Simulation summary

According to PBEsol, B1 RbH has a shear modulus (Hill average) of 9.15 GPa, a Young's modulus (Hill average) of 22.07 GPa, an elastic constant C11 of 28.40 GPa, an elastic constant C12 of 4.59 GPa, an elastic constant C44 of 7.66 GPa and a highest zone-centre vibration of the computed cell of 579.4 cm⁻¹.
According to SevenNet-l3i5 (machine-learned potential), SnAl₂C₂ in P3̄m1 has a shear modulus (Hill average) of 26.97 GPa, a Young's modulus (Hill average) of 74.14 GPa, an elastic constant C11 of 239.3 GPa, an elastic constant C12 of 74.81 GPa, an elastic constant C13 of 33.55 GPa and an elastic constant C33 of 155.3 GPa.
According to PET-MAD-S 1.6 (machine-learned potential), TaRuGe in P4/nmm has a shear modulus (Hill average) of 95.84 GPa, a Young's modulus (Hill average) of 243.9 GPa, an elastic constant C11 of 259.8 GPa, an elastic constant C12 of 91.57 GPa, an elastic constant C13 of 144.4 GPa and an elastic constant C33 of 390.6 GPa.
According to SevenNet-0 (machine-learned potential), ordered Mg₀.₅Hg₀.₅Se₀.₂₅Te₀.₇₅ in Pmm2 has a shear modulus (Hill average) of 11.12 GPa and a Young's modulus (Hill average) of 30.29 GPa.
At the PET-OMAD-S (machine-learned potential) level, hcp Ru in P63/mmc (at 4.5 GPa) shows a shear modulus (Hill average) of 200.9 GPa, a Young's modulus (Hill average) of 504.6 GPa, an elastic constant C11 of 612.2 GPa, an elastic constant C12 of 186.2 GPa, an elastic constant C13 of 208.8 GPa and an elastic constant C33 of 670.5 GPa. As measured, Ru (P63/mmc) at ambient pressure has a Young's modulus of 413.7 GPa (polycrystal, 293 K) and a C12 of 188 GPa. As measured, Ru (hcp, P63/mmc) at ambient pressure has a shear modulus of 170 GPa (298 K, annealed) and a C13 of 168.2 GPa (single crystal, 298 K, adiabatic). As measured, Ru (hexagonal, P63/mmc) at ambient pressure has a C11 of 576.3 GPa (single crystal, 293 K, ultrasonic) and a C33 of 640.5 GPa (single crystal, 293 K, ultrasonic).
According to PET-OMAD-S (machine-learned potential), diamond-cubic Ge in Fd-3m (at 6 GPa) has a shear modulus (Hill average) of 40.54 GPa, a Young's modulus (Hill average) of 106.0 GPa, an elastic constant C11 of 129.1 GPa, an elastic constant C12 of 73.12 GPa, an elastic constant C44 of 51.95 GPa and a Poisson's ratio (Hill average) of 0.307. As measured, Ge (Fd-3m) has a C44 of 67.1 GPa (at room temperature, by ultrasonic waves, on a single crystal). As measured, Ge (Fd-3m) at ambient pressure has a shear modulus of 54.8 GPa, a Young's modulus of 130 GPa, a C11 of 128.53 GPa (single crystal, 293 K, high purity), a C12 of 49.23 GPa and a Poisson's ratio of 0.28.
According to PBEsol, cubic AlP has a shear modulus (Hill average) of 45.99 GPa, a Young's modulus (Hill average) of 117.3 GPa, an elastic constant C11 of 128.3 GPa, an elastic constant C12 of 66.17 GPa and an elastic constant C44 of 59.80 GPa.
At the PET-OMAD-S (machine-learned potential) level, rock-salt BaO in Fm3̄m shows a shear modulus (Hill average) of 38.11 GPa, a Young's modulus (Hill average) of 97.32 GPa, an elastic constant C11 of 132.6 GPa, an elastic constant C12 of 42.67 GPa, an elastic constant C44 of 34.13 GPa and a Poisson's ratio (Hill average) of 0.277. When BaO (Fm-3m) is measured, the shear modulus is 36.7 GPa (rock salt, 280 K, adiabatic, Hill average of single-crystal constants, ultrasonic pulse), the C11 is 126 GPa, the C12 is 50 GPa, the C44 is 34 GPa (single crystal, single-crystal ultrasonics) and the Poisson's ratio is 0.282 (rock salt, 280 K, adiabatic, Hill average of single-crystal constants, ultrasonic pulse).
At the MACE-MPA-0 (machine-learned potential) level, ordered GaP₀.₈As₀.₂ in R3m shows a shear modulus (Hill average) of 41.38 GPa, a Young's modulus (Hill average) of 105.6 GPa, an elastic constant C11 of 139.5 GPa, an elastic constant C12 of 51.53 GPa, an elastic constant C13 of 44.58 GPa and an elastic constant C33 of 146.8 GPa.
According to PET-OMAD-S (machine-learned potential), AlBNP in P3m1 has a shear modulus (Hill average) of 101.2 GPa, a Young's modulus (Hill average) of 252.5 GPa, an elastic constant C11 of 333.2 GPa, an elastic constant C12 of 90.87 GPa, an elastic constant C13 of 66.10 GPa and an elastic constant C33 of 384.7 GPa.
At the PET-OMAD-S (machine-learned potential) level, 6H-SiC shows a shear modulus (Hill average) of 175.8 GPa, a Young's modulus (Hill average) of 413.6 GPa, an energy relative to the zinc blende structure of 1.54 meV/atom, a Poisson's ratio (Hill average) of 0.176, a Vickers hardness (empirical estimate) of 26.55 GPa and a longitudinal speed of sound in a polycrystal of 11.79 km/s. Measurements on it find a shear modulus of 183 GPa (α (mainly 6H), ceramic, pressureless sintered with B, residual graphite, density 3.163 g/cm3, ultrasonic wave speeds), a Young's modulus of 448 GPa (6H), a Poisson's ratio of 0.17 (6H), a microindentation hardness of 25 GPa (6H, 300 K) and a longitudinal speed of sound of 13300 m/s (6H, 300 K, ultrasonic resonance).
According to SevenNet-l3i5 (machine-learned potential), Ge₂BiSbTe₅ in P1 (P1 order with 67% unlike pairs) has a shear modulus (Hill average) of 11.72 GPa, a Young's modulus (Hill average) of 29.97 GPa, a highest zone-centre vibration of the computed cell of 163.6 cm⁻¹ and an energy relative to the Cm order of 1.370 meV/atom.